Ba2CuAu4Ga3 (P-4m2)
functional: r²SCAN
ΔE_f: -0.6 eV/atom

HfSn₂Se₃S₃ (R3)
functional: PET-OMat-S (machine-learned potential)
remark: doubtful: it includes the strain energy of another functional's geometry
ΔE_f: -0.7 eV/atom

Ti₄GaC₂P (P6̄m2)
functional: PET-OMat-S (machine-learned potential)
ΔE_f: -0.9 eV/atom

La3O3(BO3) (P-3)
functional: r²SCAN
ΔE_f: -3.3 eV/atom

Mn₃Ni (I4/mmm)
functional: r²SCAN
ΔE_f: -0.1 eV/atom

Ba₃ErSb₃ (C2/c)
functional: r2SCAN+rVV10
ΔE_f: -1.3 eV/atom

inverse Heusler Fe₂CoGe
functional: TM
ΔE_f: -0.3 eV/atom

Ca2CuRuO6 (C2)
functional: r²SCAN
ΔE_f: -1.9 eV/atom

C₉H₁₁O₃N (P1)
functional: r2SCAN+rVV10
ΔE_f: -0.3 eV/atom

Pd₈Al₂Si (C2/m)
functional: r²SCAN
ΔE_f: -0.6 eV/atom

C₄H₈N₂O₃ (P2₁)
functional: r2SCAN+rVV10
ΔE_f: -0.6 eV/atom
measured: formation enthalpy -789 kJ/mol (combustion calorimetry)

Ta₂Pt₃S₂Se₈ (C2/m)
functional: N12
remark: doubtful: it includes the strain energy of another functional's geometry
ΔE_f: -0.5 eV/atom

CaHgAs (P6₃/mmc)
functional: vdW-DF2
ΔE_f: -0.4 eV/atom

LiCuZnSiS4 (I-4)
functional: HSE06
ΔE_f: -0.9 eV/atom

Ag2Cd3P10 (R3m)
functional: r²SCAN
ΔE_f: -0.2 eV/atom

Sc₃SnO (Pm3̄m)
functional: r2SCAN+rVV10
ΔE_f: -1.7 eV/atom

RbBiIn₂I₆ (R3)
functional: r2SCAN+rVV10
ΔE_f: -0.7 eV/atom

TaIrCuAl (F-43m)
functional: r²SCAN
ΔE_f: -0.6 eV/atom

CaAg4ZnIn2 (R-3m)
functional: r²SCAN
ΔE_f: -0.1 eV/atom

Fe₂Co₂Al₇ (I4/mmm)
functional: r²SCAN
ΔE_f: -0.3 eV/atom

Ti2CuAl (P4/mmm)
functional: r2SCAN+rVV10
ΔE_f: -0.3 eV/atom

rock-salt PbSe
functional: HSE06
ΔE_f: -0.6 eV/atom
measured: formation enthalpy -98.5 kJ/mol (298.15 K)

Ra₂MnTiO₅ (Ima2)
functional: r2SCAN+U
ΔE_f: -2.9 eV/atom

Na₃InO₃ (P1̄)
functional: r²SCAN
ΔE_f: -1.6 eV/atom